Simulation summary

[PBE] Ag1 Bi1 S2 (#166): enthalpy of formation = -0.2 eV atom⁻¹ [lab value: Ag1 Bi1 S2 (phase not stated): formation enthalpy -118.6 kJ/mol, or -0.3073 eV/atom (298 K, EMF)]
[PBEsol] ordered Cd0.75Hg0.25S (#8): enthalpy of formation = -0.5 eV atom⁻¹
[PBE] L12 NbZn3: enthalpy of formation = -0.2 eV atom⁻¹
[r2SCAN+rVV10] B1 Be1 Zr1 (#74): enthalpy of formation = -0.7 eV atom⁻¹
[SevenNet-0 (machine-learned potential)] In2 O3 (#12): enthalpy of formation = -1.5 eV atom⁻¹ [lab value: In2 O3 (Ia-3): formation enthalpy -221.3 kcal/mol (298 K)]
[r2SCAN+rVV10] TlPb2Te4 (R-3m), no spin: enthalpy of formation = -0.3 eV atom⁻¹
[PBE] TaWOs6 (P63/mmc): enthalpy of formation = -0.1 eV atom⁻¹
[r2SCAN] ordered Cs0.5Li0.5Cl (#123): enthalpy of formation = -2.0 eV atom⁻¹
[vdW-DF-cx] Cu2 Ta1 Zr1 (#187) (remark: doubtful: it includes the strain energy of another functional's geometry): enthalpy of formation = 0.2 eV atom⁻¹
[r2SCAN+rVV10] CsBaBi (P4/nmm): enthalpy of formation = -0.9 eV atom⁻¹
[r2SCAN] Lu1 Re2 W1 (#221), without spin polarization: enthalpy of formation = 0.0 eV atom⁻¹
[r2SCAN] Bi1 In1 O4 Tl2 (#15): enthalpy of formation = -1.2 eV atom⁻¹
[PBEsol] Ir1 La1 S6 (#148): enthalpy of formation = -0.8 eV atom⁻¹
[r2SCAN+U] Cr1 Hg2 O4 (#227): enthalpy of formation = -1.0 eV atom⁻¹
[r2SCAN] half-Heusler LiCdSb: enthalpy of formation = -0.4 eV atom⁻¹
[r2SCAN] Mg(BrO3)2 (P21/c): enthalpy of formation = -0.5 eV atom⁻¹
[r2SCAN] Nd4ZnGa3 (Im-3m): enthalpy of formation = -0.6 eV atom⁻¹
[HSE06] K4 O4 Ti1 (#215): enthalpy of formation = -1.9 eV atom⁻¹
[HSE06+D3] Ge1 H1 (#194): enthalpy of formation = 0.2 eV atom⁻¹
[r2SCAN] Cs1 Cu2 S2 (#139): enthalpy of formation = -0.7 eV atom⁻¹
[r2SCAN] LaNiGe2 (Cmcm): enthalpy of formation = -0.8 eV atom⁻¹
[r2SCAN+rVV10] H1 Na1 Se2 V2 (#123): enthalpy of formation = -0.9 eV atom⁻¹
[r2SCAN] Br3 Cs1 Sr1 (#62): enthalpy of formation = -2.3 eV atom⁻¹
[optB88-vdW] C3 Ti1 Zr2 (#139) (remark: doubtful: it includes the strain energy of another functional's geometry): enthalpy of formation = -0.9 eV atom⁻¹
[r2SCAN] Cr1 O3 Yb1 (#62): enthalpy of formation = -3.0 eV atom⁻¹
[r2SCAN] Fe3 Sb4 U3 (#220): enthalpy of formation = -0.3 eV atom⁻¹
[r2SCAN] B4 Si1 V3 (#187): enthalpy of formation = -0.7 eV atom⁻¹
[r2SCAN+rVV10] Sb1 Te2 Tl1 (#166): enthalpy of formation = -0.2 eV atom⁻¹
[PBE] Bi1 Rb1 Te2 (#166): enthalpy of formation = -0.6 eV atom⁻¹
[LDA] Ag2 O4 Sn1 Zn1 (#12) (remark: doubtful: it includes the strain energy of another functional's geometry): enthalpy of formation = -1.1 eV atom⁻¹
[PBE] Cu3 Pt1 (#221): enthalpy of formation = -0.1 eV atom⁻¹ [lab value: formation enthalpy -43.2 kJ/mol]
[rev-vdW-DF2] I2 Mg1 Sb1 (#164): enthalpy of formation = -0.8 eV atom⁻¹